DFT results

cubic ThP2O7
functional: r²SCAN
elastic stiffness constant C11: 176 GPa
elastic stiffness constant C12: 82.8 GPa
elastic stiffness constant C44: 22.4 GPa

rhombohedral AlBe2KF8 [R-3m]
functional: r²SCAN
E_form: -3.54 eV atom⁻¹

2H-SnS2 [P-3m1]
functional: optB88-vdW
theoretical lowest direct bandgap: 1.46 eV
observed: smallest direct gap = 2.88 eV (optical measurement)

cubic NaCsO [P2_13]
functional: a learned potential, on slabs that it relaxed and DFT didn't
mean surface energy γ of the equilibrium morphology (slabs relaxed by ML force field, not by DFT): 0.35 J/m2
area fraction of the dominant facet family in the Wulff shape (MLIP-relaxed slabs, no DFT relaxation): 52 %
Wulff shape flatness (MLIP-relaxed slabs, no DFT relaxation): 1
equilibrium crystal shape (ECS) elongation from MLFF-relaxed slabs without DFT relaxation: 1
sphericity Ψ of the Wulff construction from slabs optimized with a machine-learned interatomic potential and not with DFT: 0.94